Calculated properties

Within WC, zincblende ZnO (at a pressure of 15 GPa) is found to have a calculated band gap of 0.7 eV. When ZnO (zinc blende, F-43m) at ambient pressure is measured, the band gap is 3.27 eV.
Within r2SCAN, Ca$_6$Ni$_8$Zn$_{15}$ (Fm$\bar{3}$m) is found to have a calculated band gap of 0.0 eV.
rocksalt AgBr (Fm$\bar{3}$m) was studied in AM05, where its calculated band gap equals 0.9 eV. In experiments on AgBr (Fm-3m), the band gap is 2.5 eV (powder, UV-vis diffuse reflectance).
Within PBE, CsCl-type VRu (strained +5.4% in shear between [001] and [110]) is found to have a calculated band gap of 0.0 eV. Measurements on unstrained VRu (CsCl type, Pm-3m) find a band gap of 0 eV (a metal, no gap).